compound  symmetry  case  theory  remark  calculated electronic band gap [eV]  lab value
MgPb₂Se₃  P-3m1  under biaxial strain of +1.2% in the (0001) plane  B3LYP  -  1.48  -
TaWMo₂Se₈  P-6m2  -  GFN1-xTB (tight binding)  doubtful: it relaxed to a cell whose proportions differ from the given one's by over 8%  0.00  -
CaTb₂Se₄  Pnma  -  HSE  4f levels left out  1.86  -
RbCa₂CeCl₈  P2/m  -  HSE  -  4.86  -
C₃H₆AgClN₄  Pnma  -  HSE  -  3.66  -
beta-cristobalite SiO₂  I-42d  under biaxial strain of +2.4% in the (100) plane  DD-r2SCANH  -  10.36  unstrained SiO2 (quartz, P3121): band gap = 9.0 eV (approximate)
spinel Fe₂GeO₄  -  -  vdW-DF-cx  -  0.00  optical gap = 2.3 eV (spinel, single crystal, approximate, optical absorption edge)
K₂NaIrH₆  Fm-3m  -  r²SCAN  -  2.92  -
Hf₂TiS₄Se₂  Cm  -  DD-r2SCANH+SOC  -  1.02  -
marcasite-type OsP₂  -  single point on the r2SCAN geometry  DD-r2SCANH with spin-orbit coupling  -  1.16  band gap = 1.13 eV (powder, 298 K, diffuse reflectance)
U3VSb5  P63/mcm  -  r²SCAN  -  0.00  -
AcCuPu₂N₄  Cmcm  -  HSE  -  0.63  -